ordered Hf0.5Zr0.5Br4 (P2, no. 3) by DFT (LDA) -> theoretical E_g 2.8 eV
B1 barium oxide by r2SCAN0 -> theoretical E_g 4.2 eV [experiment: band gap 3.95 eV]
InSbO3 (R-3, no. 148), ultrathin sheet, number of layers: 3 by rev-vdW-DF2 -> theoretical E_g 3.0 eV
ZrAu2 (I4/mmm, no. 139) by DFT-r2SCAN -> theoretical E_g 0.0 eV
C6H16I2N2Pt (C2/c, no. 15) by DFT-HSE06 -> theoretical E_g 3.5 eV
ordered BSe0.5S0.5 (R3m, no. 160) by HSE06 with spin-orbit coupling -> theoretical E_g 2.8 eV
TlAuI6 (C2/m, no. 12) by DFT-HSE06 -> theoretical E_g 2.0 eV
TaWGeSi3 (P4mm, no. 99), (100) plane strained biaxially by -1.6% by DFT-HSE06 -> theoretical E_g 0.0 eV
titanium monosulfide (TiS) (I4_1md, no. 109) by DFT-r2SCAN -> theoretical E_g 0.0 eV
ScNbMoGa (P4mm, no. 99) by DFT-PBEsol -> theoretical E_g 0.0 eV
W2Zr2S7Se (P3m1, no. 156), cell parameters taken from W2Mo2S7Se by HSE06+D3(BJ) -> theoretical E_g 0.0 eV
ZnSnSbAs (I2_12_12_1, no. 24) by DFT-HSE06 -> theoretical E_g 0.3 eV
TmAuGe (P63mc) by DFT-HSE06 (remark: 4f levels left out) -> theoretical E_g 0.0 eV
Hf3NbN4 (Cmmm, no. 65) by DFT-r2SCAN -> theoretical E_g 0.0 eV
Y3LiAl3Ge2 (P-62m) by DFT-HSE06 -> theoretical E_g 0.0 eV
Dy3Pd2Ga9 (Immm, no. 71) by DFT-r2SCAN (remark: 4f levels left out) -> theoretical E_g 0.0 eV
In3SiCN3 (Pm, no. 6) by RS-DDH -> theoretical E_g 1.7 eV
GaAl2P2Sb (I-4m2, no. 119) by DFT-HSE06 -> theoretical E_g 1.7 eV
HfZr2SiO8 (Immm, no. 71) by TASK -> theoretical E_g 4.0 eV
Ce2ZrS5 (Pnma, no. 62) by DFT-HSE06 -> theoretical E_g 1.7 eV
IrPtSi2 (Pmc2_1, no. 26), superlattice with 1/1 periodicity by HSEsol -> theoretical E_g 0.0 eV
potassium hexachlorotungstate(V) (KWCl6) (C2/c, no. 15) by DFT-HSE06 -> theoretical E_g 1.4 eV
InGa4P4As (R3m, no. 160) by r2SCAN+rVV10 -> theoretical E_g 1.4 eV
FeCuSi (Cmcm, no. 63) by DFT-HSE06 -> theoretical E_g 0.0 eV
Sc2ZnCdSn2 (Amm2, no. 38) by optPBE-vdW -> theoretical E_g 0.0 eV
Re3TcGa2Al2Si4 (P4mm) by DFT-HSE06 -> theoretical E_g 0.9 eV
Sc6PtAg5 (Immm, no. 71) by DFT-r2SCAN -> theoretical E_g 0.0 eV
Mg3IO6 (R-3, no. 148) by DFT-HSE06 -> theoretical E_g 2.4 eV
NiCuAl (Imma), at 1.5 GPa by DFT (LDA) -> theoretical E_g 0.0 eV
C14H13AgClN5O4 (P2_1/m, no. 11) by DFT-HSE06 -> theoretical E_g 2.8 eV
LiBaSb (Pnma, no. 62) by DFT-HSE06 -> theoretical E_g 1.1 eV
SrIrSi (P4/nmm) by HSE12s -> theoretical E_g 0.0 eV